Computed values

At the DFT-r2SCAN level, PdCu2Au6 [C2/m, No. 12] shows an atomic volume of 15.9 Å³/atom. According to HISS+SOC, CuAsTe [P-3m1, No. 164] has an atomic volume of 24.9 Å³/atom. At the GFN1-xTB (tight binding) level, hcp Cu [P63/mmc] (+3% biaxial strain in the (0001) plane) shows an atomic volume of 14.4 Å³/atom. As measured, unstrained Cu (Fm-3m) has a volume of 11.81 Å³/atom (diffraction). According to DFT (LDA), AlSiS3 [P-31m, No. 162] has an atomic volume of 18.8 Å³/atom. According to DFT-PBEsol, KNa2Pb2Cl8 [P-1, No. 2] has an atomic volume of 30.4 Å³/atom. According to r2SCAN+rVV10, Cs3AcV2S8 [P-3m1, No. 164] has an atomic volume of 32.6 Å³/atom. At the DFT-PBEsol level, elemental bismuth [Pnma, No. 62] shows an atomic volume of 33.2 Å³/atom. In the lab, Bi (R-3m) shows a volume of 34.99 Å³/atom (4 K, diffraction). According to DFT-HSE06, Ba2HfSTe2Se [Immm, No. 71] ((010) biaxial strain, ε = -0.8%) has an atomic volume of 31.9 Å³/atom. At the MS1 level, Ti2V3Fe [R-3m] shows an atomic volume of 14.1 Å³/atom. According to DFT-HSE06, Ba4Zr3S10 [I4/mmm, No. 139] has an atomic volume of 26.3 Å³/atom. At the DFT-r2SCAN level, Ge4SSe3 [Pmmm] shows an atomic volume of 21.6 Å³/atom. According to DFT-PBEsol, HfNb3Mo3Al [R3, No. 146] has an atomic volume of 16.7 Å³/atom.